hexagonal TiMo2SiC2 in #194 by LDA => calculated band gap 0.00 eV
monoclinic TlAlCl2F4 in #12 by PBEsol => calculated band gap 1.44 eV
PtSi on a Cd2SeTe (110) substrate by r2SCAN => interface energy 0.722 J/m²
BaLaCrO4 in I4mm by r²SCAN+U => isochoric specific heat at 298 K 0.368 J/(g K)
orthorhombic Li2Au in #62 by r2SCAN => electrons per atom (filled shells, Au 5d) 9.8, band centre from the Fermi level (filled shells, Au 5d) -4.62 eV
rhombohedral PuOCl in #166 by r²SCAN+rVV10 => distance to the next valence band of its spin 0.00 eV
YNbSi in P4/nmm, (100) surface, 7.9 Å film by HSE06 => work function 3.73 eV
1T-SnSe2 in P-3m1, at 600 K by r²SCAN+rVV10 => frequency below which heat is carried (50%) 54 cm-1, frequency below which heat is carried (90%) 118 cm-1
tetragonal Hf2Pt2Cu2InAl in #115 by r2SCAN => calculated band gap with spin-orbit coupling 0.00 eV
tetragonal SrRhBi2 in #129 by r²SCAN+rVV10 => plasma frequency 5.48 eV, rms Fermi velocity 8.18 ×10⁵ m/s, resistivity times mean free path 16.1 ×10⁻¹⁶ Ω m², lowest plasma frequency 1.17 eV, highest plasma frequency 6.66 eV, resistivity times mean free path along best axis 11.1 ×10⁻¹⁶ Ω m²
cubic CdO in #225 by LDA => volume 12.7 Å³ per atom [expt.: volume = 12.94 Å³/atom (diffraction)]
monoclinic ordered PbS0.75Te0.25 in #12, uniaxial strain ∥ [100]: +1.5% by r2SCAN => hole mass (harmonic mean over directions) 0.160 m_e
orthorhombic Ca2Al4SnGe in #65 by vdW-DF2 => energy of formation -0.20 eV per atom
monoclinic HfZrS3 in #12, uniaxial strain ∥ [100]: +0.8% by PBEsol => density of states within about 0.2 eV of the Fermi level 0.432 states/eV per atom, energy relative to the unstrained cell 0.499 meV/atom, uniaxial stress, positive in tension 0.988 GPa
trigonal Nb2CoNi2Si4 in #156 by PBEsol => energy of formation -0.27 eV per atom
kyanite (Al2SiO5) in P-1, interstitial O by r²SCAN with HSE06 band edges => transition level above valence band (+2/+1) 0.26 eV, transition level below conduction band (+2/+1) 7.44 eV, transition level above valence band (+1/0) 1.33 eV, transition level below conduction band (+1/0) 6.37 eV, transition level above valence band (0/-2) 3.90 eV, transition level below conduction band (0/-2) 3.80 eV
LaAuSnS in R-3m by r²SCAN+rVV10 => states at the Fermi level per eV per atom of its element (La 5d) 0.17, states at the Fermi level per eV per atom of its element (La 4f) 0.026, states at the Fermi level per eV per atom of its element (Au 5d) 0.067, states at the Fermi level per eV per atom of its element (Sn 5s) 0.039, states at the Fermi level per eV per atom of its element (Sn 5p) 0.55, states at the Fermi level per eV per atom of its element (S 3p) 0.037
gamma-Ti3O5 in #15 by r2SCAN => net moment 0.25 μB per atom
C8H18N4O5 in C2 by r²SCAN+rVV10 => electron density of states mass 1.9 m_e, effective density of conduction states at 300 K 6.5e+19 per cm³, distance to the next conduction band 0.12 eV, hole mass 10 m_e, hole density of states mass 12 m_e, effective density of valence states at 300 K 1e+21 per cm³
CsCl-type HoHg (110) on top of rhombohedral RbLaS2 (10-14) by r²SCAN+rVV10 => shortest distance across 2.78 Å, interface dipole 1.60 eV
orthorhombic ordered Ba0.625Sr0.125Ca0.25 in #26 by r2SCAN => field gradient Vzz (Sr) 1.21 ×10²¹ V/m², field gradient's asymmetry (Sr) 0.50, quadrupole coupling size (Sr) 8.90 MHz, highest NQR line (Sr) 1.45 MHz
monoclinic Ca2CuRuO6 in #14, T = 600 K by r2SCAN => frequency below which heat is carried in 100 nm grains (50%) 85 cm-1, frequency below which heat is carried in 100 nm grains (90%) 233 cm-1
B2 PdIn, manganese-on-palladium substitution (Mn(Pd)), 1/16 substitution by PET-OMat-S (machine-learned potential) => substitution energy 1.29 eV
tetragonal Ta2Pt9Al in #123, neutral vacancy on the tantalum sublattice (V(Ta)), supercell of 24 atoms by r2SCAN => mean outward shift of the defect site's first shell of neighbours -0.007 Å, largest shift of a host atom 0.224 Å
monoclinic Hf2NiSi2 in #12 by r2SCAN => interband ε2 (3 eV) 14, interband ε2 (5 eV) 11
tetragonal CuAg4Ga4 in #139 by r2SCAN => nearest neighbours (Cu–Ag) 2.81 Å, nearest neighbours (Ag–Ga) 2.82 Å
monoclinic Sn2WF8 in #12 by r²SCAN+U+rVV10 => energy above hull 9 meV/atom, density 5.26 g/cm³
InAl2NAs2 in Cm by r2SCAN => density of states within about 0.4 eV of the Fermi level 0.051 states/eV per atom
triclinic Ag3InF8 in #1 by r2SCAN => Neel temperature 46 K, mean field temperature 83 K, Curie Weiss temperature 13 K, magnon bandwidth 64 meV, fastest magnon speed 7.0 km/s, slowest magnon speed 2.4 km/s
monoclinic Y2CuAl3 in #8 by r2SCAN => elastic constant (C46) 3.8 GPa
tetragonal FeIn(AsO4)2 in #119 by r²SCAN+U and HSE06 (remark: signs depend on the cell's orientation) => piezoelectric strain coefficient (d15) -7.5 pC/N, piezoelectric strain coefficient (d31) 1.6 pC/N
orthorhombic CeU2O6 in #71 by HSE06 => calculated least direct gap 0.79 eV